Computed values

crystal	space group	theory	result	experiment
C6H4HgN4S2	C2/c	r²SCAN+rVV10	cell volume per atom 13.2 Å³/atom	volume 13.80 Å³/atom (100 K, diffraction)
Al0.0625Ga0.9375As0.375P0.625/In0.0625Al0.9375As0.125P0.875 on GaAs(001)	-	HSE06 + SOC	conduction band offset ΔE_c (positive if lower in Al0.0625Ga0.9375As0.375P0.625) -0.409 eV; valence band offset ΔE_v (positive if lower in In0.0625Al0.9375As0.125P0.875) 0.621 eV; computed energy gap of Al0.0625Ga0.9375As0.375P0.625 1.71 eV; computed energy gap of In0.0625Al0.9375As0.125P0.875 1.92 eV	-